r2SCAN + SOC run on CrZn₂N₃ (Cmc2₁) finished: spin magnetisation = 0.17 T
PBEsol run on AuHf₅ (P4/mmm) finished: C33 = 161.9 GPa, C44 = 77.15 GPa, Poisson's ratio ν_H in the Hill approximation = 0.303, polycrystalline longitudinal sound velocity = 3.636 km s⁻¹, S-wave velocity of the polycrystalline material = 1.932 km s⁻¹, elastic Debye temperature θ_D = 234.3 K
BEEF-vdW run on AlP₃, (101̄1) slab, about 10 Å thick finished: valence band maximum below the vacuum level = 4.9 eV
r2SCAN+rVV10 run on C17H12BrNO (P-1) finished: mean Bader charge on carbon atoms = 0.08 e, mean Bader charge on hydrogen atoms = 0.11 e, mean Bader charge on oxygen atoms = -1.24 e, mean Bader charge on nitrogen atoms = -1.32 e, mean Bader charge on bromine atoms = -0.11 e
rigid-ion Morse (force field) run on Al₂O₃ (aluminum oxide) (R3m), +1.5% biaxial strain in the (0001) plane finished: average volume per atom = 9 A^3/atom; vs observed: unstrained Al2O3 (R-3c): volume 8.49 Å³/atom (298 K, diffraction)
r2SCAN run on Pd₁₂Mg₃Sc (P4/mmm) finished: E_f = -0.6 eV per atom
r2SCAN+rVV10 run on Sr2SnBi4 (P-4m2) finished: interband contribution to ε_2 at 0.5 eV = 24, interband contribution to ε_2 at 0.75 eV = 14, interband contribution to ε_2 at 1 eV = 11, interband contribution to ε_2 at 1.25 eV = 13, interband contribution to ε_2 at 1.5 eV = 10, interband contribution to ε_2 at 2 eV = 11
HSE06 run on GaAlSb2 (Pmm2) finished: E_f = -0.3 eV per atom
r2SCAN+rVV10 run on BaMg2Bi2 (P-3m1) finished: m_e* (DOS) = 1.3 mₑ, CB effective density of states at room temperature = 3.6e+19 cm⁻³, energy separation to the next conduction band = 0.34 eV, effective mass (holes) = 0.40 mₑ, valence band DOS mass = 0.80 mₑ, effective density of states for holes at room temperature = 1.8e+19 cm⁻³
r2SCAN run on ordered CaAuAs₀.₅P₀.₅ (P6̄m2) finished: shear elastic modulus = 34.9 GPa, tensile modulus = 90.3 GPa, negative ratio of transverse to axial strain = 0.29, mass density = 7.43 g cm⁻³, hydrostatic bulk modulus = 66.5 GPa, universal anisotropy index A^U = 0.67
r2SCAN+rVV10 run on Bi₂Cu₂CeLaSb₂ (P4mm) finished: occupation n_5d per La atom = 2.2, occupation n_4f per La atom = 0.2, centre of gravity of the occupied La 4f states with respect to the Fermi energy = -1.56 eV, occupation n_5d per Ce atom = 2.3, occupation n_4f per Ce atom = 1.2, centre of gravity of the occupied Ce 4f states with respect to the Fermi energy = -0.40 eV
r2SCAN+DMFT at 600 K with a fixed double counting run on Ti₂CoN₂ (P4/nmm), double counting: fixed, bands: r2scan, kelvin: 600 finished: magnetic-ion PDOS normalized to the total DOS at the poorer DMFT gap edge (0 when the gap is absent or determined by a wide band) = 0.00 %
r2SCAN run on Ir₂SmGe₂ (P4/nmm), neutral vacant samarium site, Sm-rich finished: ΔE_f without atomic relaxation = 4.74 eV, change in the non-4f part of the net moment = 0.0 Bohr magnetons
r2SCAN+rVV10 with HSE06 band edges run on CsErZnSe3 (Cmcm), Er on Zn's site, in the growth that favours it most (remark: further charges may be stable) finished: midgap formation energy = 1.49 eV
r2SCAN+rVV10 run on SnInSb (P3m1), 121Sb nuclear gamma resonance (NGR) spectrum finished: isomer shift at Sb nuclei (InSb standard) = -0.82 mm/s, Sb Mössbauer quadrupole coupling constant e²qQ = -1.09 mm/s, main component V_zz of the EFG tensor at Sb = 2.48 ×10²¹ V/m², Sb-site field-gradient asymmetry parameter = 0.00
r2SCAN run on Al₁₀Fe₂Ce (Cmcm) finished: largest atomic magnetic moment = 1.23 Bohr magnetons, magnetization = 0.00 T, magnitude of the spin polarisation P at the Fermi energy = 0.00 %
HSE06 run on C (carbon) (Fd3̄m), beryllium at a substitutional site adjacent to germanium at a substitutional site finished: net magnetic moment of the defect with charge 0 = 0 Bohr magnetons, net magnetic moment of the defect with charge -1 = 1 Bohr magnetons, net magnetic moment of the defect with charge -2 = 0 Bohr magnetons
r2SCAN run on SnPtCa (Pnma), (100) slab, Ca-terminated, with Sn beneath finished: tensile surface stress τ averaged over in-plane directions = 1.1 N/m
HSE06 run on CoMgGe (P4/nmm) finished: E_f = -0.1 eV per atom
r2SCAN+rVV10 run on PbCaK₂Br₆ (P2₁/c) finished: energy above hull (E_hull) = 17 meV atom⁻¹, cohesive energy E_c = 3.41 eV per atom, mass density = 3.97 g cm⁻³, energy of formation including the spin-orbit interaction = -1.775 eV per atom
r2SCAN run on Gd(IO3)3 (P21/c) finished: absolute difference between majority- and minority-spin VBM energies = 0.03 eV, fully spin-polarised energy range at the bottom of the conduction band = 0.02 eV
r2SCAN+rVV10 shifted to the HSE06 gap run on C₁₆H₁₂FeN₈ (C2/c) finished: 589 nm refractive index for polarization 14° off the c-axis = 1.80, refractive index for 589 nm light polarised parallel to the b-axis = 1.87, refractive index at 589 nm in a direction 47° from the a axis = 1.97
r2SCAN run on Al₃Ni₂Lu (P6/mmm) finished: interband contribution to ε_2 at 3 eV = 12, interband contribution to ε_2 at 5 eV = 8.5
r2SCAN shifted to the HSE06 gap run on BiNa₂SbS₄ (P2/m) finished: calculated E_onset − E_g = 0.54 eV, direct absorption onset at α = 10 μm⁻¹ = 2.57 eV, direct optical absorption coefficient α at λ = 589 nm = 0.71 per μm, maximum theoretical PV efficiency for a 0.5-micrometer-thick absorber (direct absorption only) = 15.2 %
r2SCAN+rVV10 run on AgTl₃Rb₂Br₆ (C2/m) finished: occupation n_4p per Rb atom = 6.0, occupied Rb 4p band centre relative to the VBM = -10.00 eV, occupation n_6s per Tl atom = 1.9, occupied Tl 6s band centre relative to the VBM = -3.94 eV, occupation n_6p per Tl atom = 0.8, occupation n_4d per Ag atom = 9.9
r2SCAN with HSE06 band edges run on ordered ZnGe₀.₅Si₀.₅N₂ (I4̄), vacant zinc site, site 2c at 0 0.5 0.25 finished: no. of unpaired electrons for defect charge +4 = 0.00, no. of unpaired electrons for defect charge +2 = 0.00, no. of unpaired electrons for defect charge +1 = 1, no. of unpaired electrons for defect charge -1 = 1, no. of unpaired electrons for defect charge -2 = 0.00
r2SCAN run on PtLu₂ (Pnma) finished: interband contribution to ε_2 at 0.5 eV = 73, interband contribution to ε_2 at 0.75 eV = 41, interband contribution to ε_2 at 1 eV = 24, interband contribution to ε_2 at 1.25 eV = 16, interband contribution to ε_2 at 1.5 eV = 14, interband contribution to ε_2 at 2 eV = 18
r2SCAN run on RuGdCa₂O₆ (Pc) finished: occupation n_5d per Gd atom = 1.2, occupied Gd 5d band centre relative to the VBM = -3.01 eV, occupation n_4f per Gd atom = 7.1, occupied Gd 4f band centre relative to the VBM = -3.06 eV, occupation n_4d per Ru atom = 5.5, occupied Ru 4d band centre relative to the VBM = -4.12 eV
r2SCAN run on Zn₄PdNi₃ (R3̄m) finished: 400–700 nm absorption cross section per volume of a sphere in water in the small-particle limit = 24 μm²/μm³, 700–1350 nm absorption cross section per volume of a sphere in water in the small-particle limit = 6.1 μm²/μm³
r2SCAN run on CaRhIn (Pnma), neutral In vacancy, In-rich (remark: ends as Rh on In's site beside a vacancy of Rh) finished: ΔE_f without atomic relaxation = 2.69 eV, Δμ_tot = 0.0 Bohr magnetons
r2SCAN+rVV10 run on VFe₂Te₃ (P2₁/m) finished: mean Bader charge on iron atoms = 0.39 e, mean Bader charge on vanadium atoms = 1.07 e, mean Bader charge on tellurium atoms = -0.62 e
HSE06 run on AuZr₃N (Pm3̄m) finished: calculated E_g = 0.0 eV